cubic aluminum antimonide, Cl-on-Sb substitution (ClSb), 1/16 substitution; B3LYP; calculated max. energy gap near EF: 1.077 eV; calculated E_LUMO − E_HOMO: 1.006 eV; vs expt.: undoped AlSb (F-43m): band gap 1.6 eV
yttrium cobalt silicide (YCo2Si2) [I4/mmm, #139]; PET-OMat-S (machine-learned potential); volume per atom: 14.6 Å3/atom
PbFe2(P2O7)2 [P-1, #2]; HSE06; maximum magnitude of the atomic-sphere moment μ(Fe): 4.10 μB
Na2AuP [Cmcm]; r2SCAN; ρ: 5.33 g/cm^3; signed distance to the hull of all other phases (positive above): -92 meV per atom; E_coh per atom: 2.81 eV/atom